Calculated properties

Ca4As2Te (#227) was studied in r2SCAN+rVV10, where its vibrational entropy (50 K) equals 36.4 J/(mol K), its vibrational entropy (100 K) equals 98.0 J/(mol K), its vibrational entropy (200 K) equals 195.3 J/(mol K), its vibrational entropy (298 K) equals 260.4 J/(mol K), its vibrational entropy (600 K) equals 379.4 J/(mol K) and its vibrational entropy (1000 K) equals 467.6 J/(mol K).
Rh2CoCr (#139) was studied in r2SCAN meta-GGA, where its energy above hull equals 46 meV/atom, its cohesive energy equals 4.84 eV/atom, its states at Fermi level equals 0.72 per eV per atom, its unenhanced Sommerfeld coefficient equals 6.76 mJ/(mol K²) and its density equals 9.99 g/cm³.
copper(II) molybdate (CuMoO4) (#2) was studied in r2SCAN meta-GGA, where its static bulk modulus equals 57 GPa, its heat capacity at constant pressure at 300 K equals 112.8 J/(mol K) and its specific heat at 300 K equals 0.504 J/(g K). In experiments on it, the bulk modulus is 62 GPa (α, powder, third-order Birch-Murnaghan fit, B0' = 5.1, high-pressure XRD).
VTaSiC3 (#156) was studied in PBEsol+DMFT, where its electronic heat capacity coefficient γ equals 6.384 mJ/(mol K²).
Within r2SCAN+U, CsFeS2O8 (#147) is found to have an isochoric heat capacity (50 K) of 49 J/(mol K), an isochoric heat capacity (100 K) of 100 J/(mol K), an isochoric heat capacity (200 K) of 160 J/(mol K), an isochoric heat capacity (298 K) of 199 J/(mol K), an isochoric heat capacity (600 K) of 258 J/(mol K) and an isochoric heat capacity (1000 K) of 282 J/(mol K).
Within r2SCAN meta-GGA, C54 titanium disilicide (TiSi2) (#70) is found to have an energy above hull of 23 meV/atom, a cohesive energy of 5.20 eV/atom, a states at Fermi level of 0.35 per eV per atom, an unenhanced Sommerfeld coefficient of 2.49 mJ/(mol K²) and a density of 4.12 g/cm³. When it is measured, the Sommerfeld coefficient is 3.36 mJ/(mol K²) (from 1.6 to 22 K, from the heat capacity, on a single crystal) and the density is 4.126 g/cm³ (C54, X-ray).
Within PBEsol+DMFT, niobium disulphide (NbS2) (#166) is found to have an electronic heat capacity coefficient γ of 5.127 mJ/(mol K²). Experiment gives NbS2 (phase not stated) a Sommerfeld coefficient of 10.71 mJ/(mol K²).
Within r2SCAN, harmonic, at constant volume, rock-salt SnAs (Fm-3m) is found to have a harmonic heat capacity at 298 K by r2SCAN of 48.6 J/(mol K).
Within r2SCAN, harmonic, at constant volume, GaCoCr2 (#71) is found to have a harmonic heat capacity at 298 K by r2SCAN of 91.2 J/(mol K).
Within r2SCAN meta-GGA, CuYO3 (#57) is found to have a vibrational entropy (50 K) of 4.0 J/(mol K), a vibrational entropy (100 K) of 20.0 J/(mol K), a vibrational entropy (200 K) of 58.5 J/(mol K), a vibrational entropy (298 K) of 93.0 J/(mol K), a vibrational entropy (600 K) of 167.5 J/(mol K) and a vibrational entropy (1000 K) of 228.5 J/(mol K).
Al7Ag4 (#8) was studied in r2SCAN meta-GGA, where its energy above hull equals 61 meV/atom, its cohesive energy equals 3.30 eV/atom, its states at Fermi level equals 0.30 per eV per atom, its unenhanced Sommerfeld coefficient equals 7.7 mJ/(mol K²) and its density equals 5.69 g/cm³.
ZnRhLa2C (#123) was studied in PBEsol+DMFT, where its electronic heat capacity coefficient γ equals 8.335 mJ/(mol K²).
Within PBEsol+DMFT, VCo3 (R-3m) is found to have an electronic heat capacity coefficient γ of 10.468 mJ/(mol K²).
Within PBEsol+DMFT, Nb5Re (P4/mmm) is found to have an electronic heat capacity coefficient γ of 14.766 mJ/(mol K²).
Pd6ScSi4 (#187) was studied in r2SCAN meta-GGA, where its energy above hull equals 1 meV/atom, its cohesive energy equals 5.06 eV/atom, its states at Fermi level equals 0.36 per eV per atom, its unenhanced Sommerfeld coefficient equals 9.2 mJ/(mol K²) and its density equals 8.04 g/cm³.
Within GGA-PBEsol, Ag2BaS2 (#164) is found to have an entropy at 298.15 K of 207.80 J/(mol K).
Within r2SCAN meta-GGA, Zn5AuAg (#74) is found to have an energy above hull of 37 meV/atom, a cohesive energy of 2.04 eV/atom, a states at Fermi level of 0.23 per eV per atom, an unenhanced Sommerfeld coefficient of 3.71 mJ/(mol K²), a density of 9.38 g/cm³ and a formation energy with spin-orbit coupling of -0.095 eV/atom.
Within r2SCAN meta-GGA, Zr2PdAl6 (P-3m1) is found to have an energy above hull of 85 meV/atom, a cohesive energy of 4.67 eV/atom, a states at Fermi level of 0.23 per eV per atom, an unenhanced Sommerfeld coefficient of 4.77 mJ/(mol K²) and a density of 4.86 g/cm³.
Within r2SCAN meta-GGA, AgPuAsO (#129) is found to have an energy above hull of 35 meV/atom, a cohesive energy of 4.65 eV/atom, a states at Fermi level of 0.38 per eV per atom, an unenhanced Sommerfeld coefficient of 3.64 mJ/(mol K²), a density of 10.4 g/cm³ and a formation energy with spin-orbit coupling of -1.702 eV/atom.
Within r2SCAN meta-GGA, AlFe5Hf2B2 (#127) is found to have an energy above hull of 164 meV/atom, a cohesive energy of 5.51 eV/atom, a states at Fermi level of 0.61 per eV per atom, an unenhanced Sommerfeld coefficient of 14.5 mJ/(mol K²), a density of 9.81 g/cm³ and a formation energy with spin-orbit coupling of -0.313 eV/atom.
NiAs-type NbS (P63/mmc) was studied in PBEsol+DMFT, where its electronic heat capacity coefficient γ equals 3.604 mJ/(mol K²).
Within r2SCAN meta-GGA, ordered Hf1.5Zr0.5Ag (#99) is found to have an energy above hull of 0.0 meV/atom, a cohesive energy of 5.19 eV/atom, a states at Fermi level of 0.40 per eV per atom, an unenhanced Sommerfeld coefficient of 2.85 mJ/(mol K²), a density of 11.28 g/cm³ and a formation energy with spin-orbit coupling of -0.105 eV/atom.
CoFeV2 (#123) was studied in PBEsol+DMFT, where its electronic heat capacity coefficient γ equals 47.08 mJ/(mol K²).
Within r2SCAN+rVV10, PdAs2F12 (#2) is found to have an isochoric heat capacity (50 K) of 63 J/(mol K), an isochoric heat capacity (100 K) of 132 J/(mol K), an isochoric heat capacity (200 K) of 234 J/(mol K), an isochoric heat capacity (298 K) of 290 J/(mol K), an isochoric heat capacity (600 K) of 348 J/(mol K) and an isochoric heat capacity (1000 K) of 364 J/(mol K).
DyLi3Sb2 (#164) was studied in r2SCAN meta-GGA (remark: 4f levels left out), where its energy above hull equals 0.0 meV/atom, its states at Fermi level equals 0.012 per eV per atom, its unenhanced Sommerfeld coefficient equals 0.18 mJ/(mol K²), its density equals 5.57 g/cm³ and its formation energy with spin-orbit coupling equals -0.968 eV/atom.
B15Co65Zr20 glass was studied in r2SCAN meta-GGA (remark: a learned potential made the glass), where its vibrational entropy at 300 K equals 3.38 k_B per atom and its zero-point energy equals 42.6 meV/atom.
Within r2SCAN meta-GGA, Zn23Sc6Ge (#225) is found to have an energy above hull of 0.0 meV/atom, a cohesive energy of 2.42 eV/atom, a states at Fermi level of 0.34 per eV per atom, an unenhanced Sommerfeld coefficient of 23.7 mJ/(mol K²) and a density of 6.56 g/cm³.
Within PET-OMAD-S (machine-learned potential), ordered CoSi0.75Ge1.25 (#215) is found to have a mean linear thermal expansion coefficient at 300 K of 10.12 10⁻⁶/K, a mean Grüneisen parameter at 300 K of 1.723, a heat capacity at constant pressure at 300 K of 69.00 J/(mol K) and an entropy at 298.15 K of 80.73 J/(mol K).
Within GGA-PBEsol, calcium difluoride (CaF2) (#225) is found to have a mean linear thermal expansion coefficient at 300 K of 18.77 10⁻⁶/K, a mean Grüneisen parameter at 300 K of 1.783, a heat capacity at constant pressure at 300 K of 67.71 J/(mol K) and an entropy at 298.15 K of 69.24 J/(mol K). Experiment gives it a linear thermal expansion coefficient of 19.5 10⁻⁶/K (293 K), a Grüneisen parameter of 1.68 (CaF2 structure, thermodynamic), a heat capacity of 68.7 J/(mol K) (fluorite, 298 K) and a standard entropy of 68.6 J/(mol K) (fluorite, 298.15 K).
Within r2SCAN meta-GGA, Sr2AgAuO4 (C2/m) is found to have an isochoric heat capacity (50 K) of 49.6 J/(mol K), an isochoric heat capacity (100 K) of 94.4 J/(mol K), an isochoric heat capacity (200 K) of 147.2 J/(mol K), an isochoric heat capacity (298 K) of 170.4 J/(mol K), an isochoric heat capacity (600 K) of 191.2 J/(mol K) and an isochoric heat capacity (1000 K) of 196.8 J/(mol K).
NiPdIn2 (Fm-3m) was studied in r2SCAN meta-GGA, where its energy above hull equals 93 meV/atom, its cohesive energy equals 3.70 eV/atom, its states at Fermi level equals 0.37 per eV per atom, its unenhanced Sommerfeld coefficient equals 3.48 mJ/(mol K²) and its density equals 10.01 g/cm³.
orthorhombic lanthanum orthoferrite (LaFeO3) (#62) was studied in r2SCAN+U, where its isochoric heat capacity (50 K) equals 16.5 J/(mol K), its isochoric heat capacity (100 K) equals 45.0 J/(mol K), its isochoric heat capacity (200 K) equals 84.0 J/(mol K), its isochoric heat capacity (298 K) equals 102.0 J/(mol K), its isochoric heat capacity (600 K) equals 118.0 J/(mol K) and its isochoric heat capacity (1000 K) equals 122.0 J/(mol K).